DFT results

formula; space group; case; method; remark; result; measured
IrPd4Pt4; I4/mmm; -; r²SCAN; -; "C_abs/V of a small sphere in water (400–700 nm) 11 μm²/μm³; C_abs/V of a small sphere in water (700–1350 nm) 2.1 μm²/μm³"; -
SiI2F2; Fmm2; -; diffusion Monte Carlo on cohesion (with LDA's fixed nodes); -; DMC atomization energy per atom 3.66 eV/atom; -
CrMnK3O8; R3m; holes; r2SCAN + spin-orbit coupling; The undoped crystal's own electrons and holes change the coefficient by 10 μV/K or more up to 10¹⁹ per cm³ at 900 K, and the second set's often at heavier doping and lower temperature too. Those values hang on the gap, and on giving electrons and holes the same relaxation time. r2SCAN usually makes a gap too narrow. HSE06 gives these bands a gap of 2.05 eV; "maximum S²σ/τ at room temperature 6.8 ×10¹⁰ W/(m K² s); maximum S²σ/τ at 600 K 13 ×10¹⁰ W/(m K² s); maximum S²σ/τ at 900 K 13 ×10¹⁰ W/(m K² s)"; -
zinc-blende ZnSe; -; -; vdW-DF-C09; -; cell volume per atom 23 Å^3/atom; volume 22.55 Å³/atom (diffraction)